Computed values

Formula & Symmetry & Case & Functional & Remark & Highest zone-center phonon frequency [cm-1] & experiment \\
\hline
GaInN$_8$Sc$_6$ & R3m & - & PET-OMat-S+D3(BJ) (machine-learned potential) & without LO-TO splitting & 654 & - \\
InTe$_2$Y & R3m & constrained to the InBiTe$_2$ lattice & DFT (PBEsol) & without LO-TO splitting & 168 & - \\
AuCu$_6$Sn & P$\bar{6}$m2 & - & SevenNet-l3i5 (machine-learned potential) & without LO-TO splitting & 217 & - \\
ordered CdS$_{0.5}$Te$_{0.5}$ & Pmn2$_1$ & - & HSE06 hybrid DFT & without LO-TO splitting & 267 & - \\
SV$_3$ & P4$_2$/nbc & - & r2SCAN meta-GGA & without LO-TO splitting & 459 & - \\
Ni$_2$O$_7$PTa & Cm & - & HISS & not the ground state; without LO-TO splitting & 1151 & - \\
Br$_6$MoNa$_2$ & R$\bar{3}$ & - & r²SCAN+U+rVV10 & without LO-TO splitting & 231 & - \\
In$_2$O$_3$ & P6$_3$/mmc & - & BLYP & without LO-TO splitting & 558 & In2O3 (cubic bixbyite, Ia-3): highest zone-centre phonon = 636.2 cm⁻¹ (single crystal, 10 K, Raman spectroscopy) \\